{"formula": "orthorhombic tin(II) tungstate", "xc": "r2SCAN, harmonic", "r2SCAN wavenumber of the lowest Γ-point optical phonon (negative when imaginary) [cm^-1]": -10, "highest Γ-point phonon frequency without LO-TO splitting (r2SCAN) [cm^-1]": 974, "lowest wavenumber of the cell-doubling phonons calculated with r2SCAN (negative if imaginary) [cm^-1]": 25, "phonon ω_min (r2SCAN, negative if imaginary, else 0) [cm^-1]": -10, "ω_max (r2SCAN) [cm^-1]": 974, "expt.": "highest zone-centre phonon = 778 cm⁻¹ (powder, micro-Raman spectroscopy)"}
{"formula": "In2CuLiTe4", "sg": "I-42m", "case": "element: Cu", "xc": "r2SCAN+rVV10, harmonic", "r2SCAN wavenumber of the lowest Γ-point optical phonon (negative when imaginary) [cm^-1]": 45, "highest Γ-point phonon frequency without LO-TO splitting (r2SCAN) [cm^-1]": 352, "lowest wavenumber of the cell-doubling phonons calculated with r2SCAN (negative if imaginary) [cm^-1]": 31, "phonon ω_min (r2SCAN, negative if imaginary, else 0) [cm^-1]": 0, "ω_max (r2SCAN) [cm^-1]": 357, "mean vibrational frequency from the r²SCAN functional [cm^-1]": 138}
{"formula": "Sc2Te2Se", "sg": "R-3m", "xc": "r2SCAN+rVV10, harmonic", "r2SCAN wavenumber of the lowest Γ-point optical phonon (negative when imaginary) [cm^-1]": 55, "highest Γ-point phonon frequency without LO-TO splitting (r2SCAN) [cm^-1]": 271, "lowest wavenumber of the cell-doubling phonons calculated with r2SCAN (negative if imaginary) [cm^-1]": 19, "phonon ω_min (r2SCAN, negative if imaginary, else 0) [cm^-1]": 0, "ω_max (r2SCAN) [cm^-1]": 273, "mean vibrational frequency from the r²SCAN functional [cm^-1]": 143}
{"formula": "HfSc3N4", "sg": "Pm-3m", "xc": "r2SCAN, harmonic", "r2SCAN wavenumber of the lowest Γ-point optical phonon (negative when imaginary) [cm^-1]": 198, "highest Γ-point phonon frequency without LO-TO splitting (r2SCAN) [cm^-1]": 547, "lowest wavenumber of the cell-doubling phonons calculated with r2SCAN (negative if imaginary) [cm^-1]": 128, "phonon ω_min (r2SCAN, negative if imaginary, else 0) [cm^-1]": 0, "ω_max (r2SCAN) [cm^-1]": 653, "mean vibrational frequency from the r²SCAN functional [cm^-1]": 377}